Computed values

According to r2SCAN, yttrium phosphate (YPO₄) (P2₁/c, no. 14) has a volume per atom of 11.3 A^3/atom. As measured, YPO4 (I41/amd) has a volume of 11.90 Å³/atom (diffraction).
At the r²SCAN+rVV10 level, Nb2PS10 (P21212) shows a bulk modulus divided by modulus of rigidity of 1.42, a compressional wave velocity of 3.42 km/s, a shear-wave speed c_s of 2.06 km/s, an average speed of sound of 2.28 km/s, a Debye characteristic temperature of 233 K and a minimal lattice thermal conductivity (k_min) of 0.49 W m⁻¹ K⁻¹.
At the r²SCAN+rVV10 level, FrSeH (I4/m, no. 87) shows a CBM effective mass of 0.26 mₑ.
At the HSE06 level, CsUTaO₆ (Imma, no. 74) shows a computed electronic band gap of 3.58 eV.